First-principles data

Gd2NCl3 in Ibam by DFT (PBE) -> volume 22.6 Å³ per atom
Ca3InAs3 in Cm by BEEF-vdW -> volume 26.9 Å³ per atom
caesium hydrogen sulfate in P21/m by r2SCAN+rVV10, at 0 K, by one route -> spontaneous polarisation 0.0 μC/cm²
aluminum-doped 4H-SiC with a doping concentration of 10^20.3 cm⁻³, grown at 2100 °C, an anion share of 0.9 and a hydrogen pressure of 10^−1 bar by HSE06 defect energies in mass action (remark: hydrogen from H2 or its compound with the anion, whichever gives it the lower chemical potential) -> log10 of the holes per cm³ 19.37, log10 of the solubility per cm³ 20.18, supersaturation 0.109 eV
Mo2CSi in Pmm2 by MACE-MPA-0 (machine-learned potential) (remark: doubtful: it relaxed to a cell whose proportions differ from the given one's by over 8%; without LO-TO splitting) -> highest zone-center phonon frequency 422 cm⁻¹
NaCl-type sodium bromide, -2.4% isotropic strain within the (001) plane by DFT (PBEsol) -> static dielectric constant 6.2 [experiment: unstrained NaBr (Fm-3m): static permittivity = 5.78 (4.2 K)]
Rb3PbSc2O4 in P1 by r2SCAN+rVV10 -> bulk modulus 24 GPa
AuCrO2 in P63/mmc by r2SCAN+U+rVV10 -> formation energy -1.57 eV per atom
rock-salt sodium fluoride by PBE0@PBE -> calculated band gap 9.29 eV [experiment: band gap = 11.6 eV (NaCl structure)]
LiBaAs in P63/mmc by DFT (PBEsol) (remark: doubtful) -> mean electron effective mass 0.37 electron masses
AgBiO2 in R-3m by HSE06 hybrid DFT -> formation energy -0.64 eV per atom
RbGaH2 in Pnma by HSE06 hybrid DFT -> volume 20.5 Å³ per atom [experiment: volume = 19.94 Å³/atom (298 K, diffraction)]